Simulation summary

| formula | space group | case | theory | remark | result | lab value |
|---|---|---|---|---|---|---|
| LaBi2O4I | P4/mmm | - | r²SCAN | - | electronic contribution to the dielectric constant 6.08; ε_0 − ε_∞ 28.1; index of refraction 2.47; optical birefringence 0.251; reflectance R (hν < E_g) 0.179; optical polarizability 23.6 Å³ per formula unit | - |
| AgZnInTe3 | Cm | F atom occupying a Te lattice site (F_{Te}), site at 0.49 0 0.25, multiplicity 2, Wyckoff letter a | r2SCAN+rVV10 with HSE06 band edges | - | (-/+) charge transition level above the VBM 0.52 eV; (-/+) charge transition level below the CBM 0.50 eV | - |
| InGaZnO4 | P2/m | Li atom occupying a Zn lattice site adjacent to a N atom occupying an O lattice site (Li_{Zn}–N_{O}), alloy with ordered site occupancy | r²SCAN | N_O(+4) may not be converged | pairing energy (Li_{Zn}^{-} + N_{O}^{4+} -> (Li_{Zn}–N_{O})^{3+}, isolated defects minus complex) 1.03 eV | - |
| Mg2Au2Al3 | C2/m | - | r²SCAN | - | volume-normalized absorption cross section of a small nanosphere in water (400–700 nm) 13 μm²/μm³; volume-normalized absorption cross section of a small nanosphere in water (700–1350 nm) 4.0 μm²/μm³ | - |
| fcc Ar | - | - | PBEsol | - | calculated smallest direct gap 8.549 eV | band gap 14.2 eV (exciton series limit in absorption and reflection) |
| Zn4Al | C2/m | - | PET-MAD-S 1.6 (machine-learned potential) | - | bulk elastic modulus 71 GPa | - |
| MgB12C2 | Imma | - | r²SCAN | - | square root of the a-axis mean-square displacement of Mg at 298 K 0.103 Å; square root of the b-axis mean-square displacement of Mg at 298 K 0.083 Å; root-mean-square displacement of magnesium along the c axis at 298 K 0.073 Å; square root of the a-axis mean-square displacement of B at 298 K 0.054 Å; square root of the b-axis mean-square displacement of B at 298 K 0.054 Å; root-mean-square displacement of boron along the c axis at 298 K 0.054 Å | - |
| CoSbS | Pca21 | (010) slab, slab: large | the study of adsorption in HSE06+D4 (starting from r2SCAN+rVV10's structures) | - | energy of adsorption of CO from the D4-corrected HSE06 hybrid functional -1.70 eV | - |
| Sr3SbP | P21/c | - | r2SCAN+rVV10 | - | electric field gradient V_zz at Sb -3.62 ×10²¹ V/m²; quadrupole asymmetry parameter for antimony 0.75; Sb quadrupolar coupling constant C_Q (absolute value) 47.5 MHz; position of the highest-frequency peak in the antimony NQR spectrum 13.1 MHz; electric field gradient V_zz at P 2.25 ×10²¹ V/m²; quadrupole asymmetry parameter for phosphorus 0.89 | - |
| Ag6SnTe4 | Fmm2 | - | r2SCAN+rVV10 | - | one-dimensional rms displacement of Ag atoms at 298 K 0.175 Å; one-dimensional rms displacement of Sn atoms at 298 K 0.164 Å; one-dimensional rms displacement of Te atoms at 298 K 0.145 Å | - |
| LaAl2GaN4 | Pmm2 | - | r²SCAN | - | static dielectric constant κ 14.5 | - |
| Ag2MnTi2S6 | P-31m | - | r2SCAN+U and PBEsol+U | - | static dielectric constant κ 50.8 | - |
| Li2PtH6 | Fm-3m | (001)-plane biaxial strain: +2.4% | r²SCAN | - | mass per unit volume 4.611 g/cc; average nearest-neighbor distance 1.798 Å; min. Li–1NN distance 2.379 Å; longest Li bond length in the first coordination shell 2.422 Å; strain along the (001) plane normal -1.380 % | - |
| NaMgMn2O4 | P-1 | - | HSE06 | - | calculated bandgap 2.81 eV | - |
| LaRhAsO | P4/nmm | - | r²SCAN | - | distance between the nearest lanthanum and oxygen atoms 2.39 Å; distance between the nearest rhodium and arsenic atoms 2.44 Å | - |
| Sc3Ni2Ga3 | P-62m | - | r²SCAN | - | plasma energy 4.07 eV; root mean square (RMS) electron velocity on the Fermi surface 4.18 ×10⁵ m/s; resistivity–mean free path product (ρλ) 13.6 ×10⁻¹⁶ Ω m²; minimum plasma frequency 2.82 eV; largest principal plasma frequency 5.81 eV; ρλ product along the best axis 7.01 ×10⁻¹⁶ Ω m² | - |
| zircon LuVO4 | - | Zr atom occupying a Lu lattice site (Zr_{Lu}), growth conditions giving the lowest defect formation energy | r2SCAN with HSE06 band edges | further charges may be stable | E_form at the VBM (q = +1) -3.22 eV; E_form at the VBM (q = 0) 0.44 eV | - |
| Cu2InBSe4 | I-4 | Se on the In site (Se_{In}), growth conditions giving the lowest defect formation energy | r2SCAN with HSE06 band edges | - | E_form at the VBM (q = +1) 0.95 eV; E_form at the VBM (q = 0) 1.43 eV; E_form at the VBM (q = -1) 2.35 eV; E_form at the VBM (q = -2) 3.69 eV; E_form at the VBM (q = -3) 5.46 eV | - |
| interface of InxGa1−xAs (x = 0.1875) with InxAl1−xP (x = 0.125) grown on GaAs(001) | - | - | HSE06 + spin-orbit coupling | - | conduction-band edge of the second layer above that of the first layer -0.00436 eV; valence-band edge of the first layer above that of the second layer 0.919 eV; calculated band gap E_g of the first layer 1.03 eV; calculated band gap E_g of the second layer 1.95 eV | - |
| Mg2CdHgZnS5 | Cm | - | r²SCAN | - | highest phonon frequency at q = 0 for the cell used in the calculation 357.2 cm^-1; ΔH_mix relative to Mg2Hg2ZnS5 (Cm) and Mg2Cd2ZnS5 (Cm) 0.332 meV per atom | - |
| HfVB4 | Immm | - | r²SCAN | - | real part of the dielectric constant at a wavelength of 633 nm 0.16; dielectric loss factor ε″ at 633 nm wavelength 19 | - |
| Mg7Ge2Bi2 | P42/mmc | temperature: 300 | Boltzmann equation in PET-MAD, on a structure that the potential relaxed and DFT didn't | - | average lattice thermal conductivity at 300 K from the Boltzmann transport equation with a machine-learned potential 2.00 W/m·K; lattice thermal conductivity along the most conductive direction at 300 K from the Boltzmann transport equation with a machine-learned potential 2.34 W/m·K; lowest directional lattice thermal conductivity at 300 K from the Boltzmann transport equation with a machine-learning interatomic potential 1.82 W/m·K; ratio of κ_L along the most conductive direction to that along the least conductive at 300 K (Boltzmann transport, ML interatomic potential) 1.29; average isotopically pure lattice thermal conductivity at 300 K (BTE, machine-learning potential) 2.03 W/m·K; mean frequency-normalised phonon linewidth at 300 K from MLIP-based Boltzmann transport 2.08 % | - |
| ScGa6Al2 | P21/c | - | r²SCAN | - | formation enthalpy -0.13 eV per atom | - |
| CsCl-type CsI | Pm-3m | - | RPBE | of the electrons alone, at long wavelengths | index of refraction 1.70; optical birefringence 0.000 | refractive index 1.74 |
| rutile GeO2 | P42/mnm | - | r²SCAN | without LO-TO splitting | top zone-centre optical mode 849 cm^-1 | highest zone-centre phonon 870 cm⁻¹ (rutile, B2g Raman) |
| orthorhombic hafnium monosilicide (001)/hexagonal tantalum disilicide (10-11) junction | - | - | r2SCAN+rVV10 | - | work of separation 2.71 J m⁻²; minimum interfacial distance 2.38 Å; contact potential -0.81 eV | - |
| Zn3Ga2Ge3N8 | P-4 | neutral Ga vacancy (site 2 of 2), 32-atom cell, from the pure elements | PBEsol | doubtful | defect formation energy 6.65 eV | - |
| TiZn3 | P63/mmc | - | r²SCAN | - | CIE 1976 lightness 74; a* (CIELAB colour) 0.00; CIE b* 1; C* (CIELAB color) 1 | - |
| wurtzite AlN | P63mc | - | r²SCAN | - | distance between the nearest aluminum and nitrogen atoms 1.89 Å | - |
| ScNbO4 | Cmmm | +1.6% [100] uniaxial strain, lateral dimensions fixed | SevenNet-l3i5 (machine-learned potential) | - | E(ε) − E(0) 4.431 meV per atom; uniaxial stress σ (positive in tension) 7.030 GPa | - |
| ZnInSnSe4 | Imma | - | r2SCAN+rVV10 | - | ε_2 at 0.5 eV excluding the intraband (Drude) term 0.48; ε_2 at 0.75 eV excluding the intraband (Drude) term 0.34; ε_2 at 1 eV excluding the intraband (Drude) term 1.2; ε_2 at 1.25 eV excluding the intraband (Drude) term 1.3; ε_2 at 1.5 eV excluding the intraband (Drude) term 1.5; ε_2 at 2 eV excluding the intraband (Drude) term 2.3 | - |
| In3AlP2As2 | Amm2 | Ga atom occupying an In lattice site (Ga_{In}) (site 2 of 2), 1-in-12 replacement | PET-MAD-S 1.6 (machine-learned potential) | - | energy of substitution -0.24 eV | - |